Computed values

When Rb2MnTeO6 (space group P-31c) is calculated with HSE06, the calculated E_gap is 3.87 eV.
We ran HSE06 on CoNiPt2 (space group P-1) and found that its calculated E_gap is 0.00 eV.
When ruthenium sesquisilicide (space group Pbcn) is calculated with r2SCANh, the calculated E_gap is 1.10 eV. When it is measured, the band gap is 0.7 eV (orthorhombic, resistivity vs temperature).
We ran PBEsol on UFeGa5 (space group P4/mmm) (+1% [110] uniaxial strain) and found that its calculated E_gap is 0.00 eV. In experiments on unstrained UFeGa5 (P4/mmm), the band gap is 0 eV (a metal, no gap).
When C5H6AgNO3 (space group P2_1/c) is calculated with HSE06, the calculated E_gap is 4.86 eV.
When MgY2Cu (space group Cmmm) is calculated with HSE06, the calculated E_gap is 0.00 eV.
When Nb3Ru4Zn (space group P4/mmm) is calculated with r2SCAN, the calculated E_gap is 0.00 eV.
When Ce2H2ICl3 (space group P3m1) is calculated with r2SCAN+rVV10, the calculated E_gap is 0.54 eV.
We ran r2SCAN on the (100) face of MgNi6In5 (space group C2/m) (t_film = 19.6 Å) and found that its calculated E_gap is 0.00 eV.
We ran r2SCAN+rVV10 on KCe2Te4Se2 (space group C2/m) and found that its calculated E_gap is 0.00 eV.
When Sr3PBr3 (space group I4_132) is calculated with HSE06, the calculated E_gap is 2.71 eV.
We ran PBEsol on ordered Sr0.5Ca1.5RuGa (space group Cm) (+2.25% shear deformation between [010] and [100]) and found that its calculated E_gap is 0.00 eV.
When PtCuO2 (space group P2/m) is calculated with PBE0, the calculated E_gap is 2.12 eV.
We ran HSE06 on Yb2Cd(BO3)2 (space group C2/m) and found that its calculated E_gap is 1.27 eV.
When PdPt2Bi2 (space group R-3m) (+1% isotropic strain within the (0001) plane) is calculated with PBEsol, the calculated E_gap is 0.00 eV.
When ordered CuGa0.5Al0.5S2 (space group Ama2) is calculated with EV93, the calculated E_gap is 0.63 eV.
We ran HSE06 on CuRh2Pt (space group I4/mmm) (at the lattice parameters of IrRh2Pt) and found that its calculated E_gap is 0.00 eV.
We ran HSE06 on Sr4V4O11 (space group C2) and found that its calculated E_gap is 2.65 eV.
When Ti3Cr2C2N3 (space group I4mm) is calculated with HSE06, the calculated E_gap is 0.00 eV.
We ran HSE06 on Li2Sr8O(O2)8 (space group I4/mmm) and found that its calculated E_gap is 4.94 eV.
We ran HSE06 on SrZn7O8 (space group P3m1) and found that its calculated E_gap is 2.68 eV.
We ran r2SCAN on Ta2AuAl (space group I4/mmm) and found that its calculated E_gap is 0.00 eV.
When YAgO2 (space group R-3m) is calculated with HSE06, the calculated E_gap is 3.82 eV.
When cadmium silicon phosphide chalcopyrite (+3.6% strain along [110], no Poisson relaxation) is calculated with HSE06, the calculated E_gap is 1.92 eV. When unstrained CdSiP2 (chalcopyrite, I-42d) is measured, the band gap is 2.2 eV (298 K).
When NbReSTe3 (space group P3m1) is calculated with HSE06, the calculated E_gap is 0.00 eV.
We ran HSE06 on Ta2Ni2Sn (space group Cmmm) and found that its calculated E_gap is 0.00 eV.
We ran HSE06 on Sr2GeI6 (space group R-3m) and found that its calculated E_gap is 2.36 eV.
When GaAlB2As4 (space group I-4) is calculated with HSE06, the calculated E_gap is 1.55 eV.
We ran r2SCAN on silver aluminate (space group Pna2_1) (+1% isotropic strain within the (001) plane) and found that its calculated E_gap is 1.24 eV. Experiment gives unstrained AgAlO2 (orthorhombic β, Pna21) a band gap of 2.95 eV.
We ran PBEsol on HfSn2GeO8 (space group Cmm2) and found that its calculated E_gap is 1.78 eV.
When Zr4Au2In5 (space group P2/m) is calculated with r2SCAN, the calculated E_gap is 0.00 eV.
We ran HSE06 on MnVO(PO4) (space group P-1) and found that its calculated E_gap is 3.10 eV.